Within r2SCAN, MgBe5P4 (P2/m) is found to have a volume of 13.8 Å³ per atom.
B2BeC2 (Cc) was studied in HSE06, where its volume equals 7.8 Å³ per atom.
When GaS (P63/mmc) is measured, the volume is 21.57 Å³/atom (diffraction). beta-GaS (P63/mmc) was studied in vdW-DF-cx, where its volume equals 21.6 Å³ per atom.
When unstrained CdCl2 (R-3m) is measured, the volume is 24.94 Å³/atom (diffraction). cadmium chloride (CdCl2) (R-3m) (+2.4% uniaxial strain along [11-20]) was studied in PBE+D3(BJ), where its volume equals 25.2 Å³ per atom.